{"compound": "In2NTi2", "space_group": "R-3m", "system": "(10-11) surface, thickness t = 5.4 Å", "method": "r2SCAN+rVV10", "work function [eV]": 3.59}
{"compound": "CoGe2Y", "space_group": "Cmcm", "system": "(1 1 0) surface, NM calculation", "method": "r²SCAN", "work function [eV]": 3.45}
{"compound": "Se2Sn", "space_group": "Pa-3", "system": "(2 1 1) surface", "method": "r2SCAN+rVV10", "work function [eV]": 4.82, "experiment": "Se2Sn (1T (CdI2-type), P-3m1): work function 5.35 eV (film, (001) face, UPS)"}
{"compound": "BaCu2Se4Sn", "space_group": "Ama2", "system": "(0 1 1) surface, outermost layer Se, subsurface 2 Cu", "method": "r2SCAN+rVV10", "work function [eV]": 5.11}
{"compound": "Co3GaNb2", "space_group": "P6_3/mmc", "system": "(11-20) surface", "method": "r²SCAN", "work function [eV]": 4.24}
{"compound": "GaTi3N2", "space_group": "P63/mmc", "system": "(10-11) surface, ending in Ga (out of GaN) over Ti, Ti, N (out of GaN), Ti, N, GaN and Ti", "method": "r²SCAN", "work function [eV]": 3.67}
{"compound": "Ni3Pd7", "space_group": "C2/m", "system": "(5 1 0) surface, outermost layer Ni3Pd7, subsurface Ni3Pd7", "method": "r²SCAN", "work function [eV]": 4.84}
{"compound": "MnPdPt2", "space_group": "P4/mmm", "system": "(2 1 2) surface", "method": "r²SCAN", "work function [eV]": 4.80}